## VClF2 (Cc, monoclinic)
r2SCAN+U results
energy of formation: -2.56 eV/atom

## CsTlSr2Cl6 (cesium thallium strontium chloride) (I4/mmm, tetragonal)
r²SCAN results
energy of formation: -2.32 eV/atom

## RbKS (rubidium potassium sulfide) (Pnma, orthorhombic)
r2SCAN+rVV10 results
energy of formation: -1.27 eV/atom

## Ta2PdS2Se4 (Cm, monoclinic), two-dimensional crystal, 1 monolayer
PBE+D3(BJ) results
energy of formation: -0.65 eV/atom

## ReTcF8 (rhenium technetium fluoride) (P4/mmm, tetragonal)
r2SCAN+rVV10 results
energy of formation: -2.25 eV/atom

## Pb3CdS4 (lead cadmium sulfide) (R-3m, rhombohedral)
PET-OMAD-S (machine-learned potential) results
energy of formation: -0.54 eV/atom

## BaAgGe (barium silver germanide) (P63/mmc, hexagonal)
r²SCAN results
energy of formation: -0.45 eV/atom

## L12 Pt3Y (Pm-3m, cubic)
GGA-PBEsol results
energy of formation: -0.99 eV/atom
observed: formation enthalpy = -347.6 kJ/mol (direct synthesis calorimetry)

## Fe9Cr3O16 (C2/m)
r2SCAN+U results
energy of formation: -1.83 eV/atom

## AcScS3 (actinium scandium sulfide) (Pnma, orthorhombic)
r²SCAN results
energy of formation: -2.40 eV/atom

## Rb2Ge5S11 (P1, triclinic)
r2SCAN+rVV10 results
energy of formation: -0.65 eV/atom

## LuNiO3 (R3)
r2SCAN+U results
energy of formation: -2.41 eV/atom

## CuMg2I2Br3 (P21/m)
r²SCAN results
energy of formation: -1.23 eV/atom

## POBr3 (phosphoryl tribromide) (Pnma, orthorhombic)
r2SCAN+D4 results
energy of formation: -0.86 eV/atom
observed: formation enthalpy = -458.6 kJ/mol, or -0.9506 eV/atom (298.15 K)

## HfAlGe (hafnium aluminum germanide) (Cmcm, orthorhombic)
r²SCAN results
energy of formation: -0.47 eV/atom

## NaBiW2O8 (P2/c)
HSE06 results
energy of formation: -1.96 eV/atom

## sphalerite (zinc monosulfide)
HSE06 results
energy of formation: -0.97 eV/atom
observed: formation enthalpy = -205.98 kJ/mol, or -1.0674 eV/atom (298 K, more stable of two crystalline forms)

## SnSiGe4C6 (Cm, monoclinic)
SCAN results
remark: doubtful: it includes the strain energy of another functional's geometry
energy of formation: 0.40 eV/atom

## Ti-Cr compound TiCr2 (P6/mmm, hexagonal), spin-unpolarized
r²SCAN results
energy of formation: 0.54 eV/atom

## La3Ir7B2 (lanthanum iridium boride) (R-3m, rhombohedral)
GGA-PBE results
energy of formation: -0.67 eV/atom

## ordered Sr0.5Ca0.5Pd2P2 (Cmmm, orthorhombic)
PET-OMAD-S (machine-learned potential) results
energy of formation: -0.91 eV/atom

## TiAl3 (titanium trialuminide) (I4/mmm, tetragonal)
r²SCAN results
energy of formation: -0.44 eV/atom
observed: TiAl3 (DO22, I4/mmm): formation enthalpy = -146.4 kJ/mol, or -0.3793 eV/atom (298 K)

## Na5Li4Ta3S12 (I-42m)
r²SCAN results
energy of formation: -1.34 eV/atom

## La-Ru compound La3Ru (Pnma, orthorhombic)
GGA-PBE results
energy of formation: -0.22 eV/atom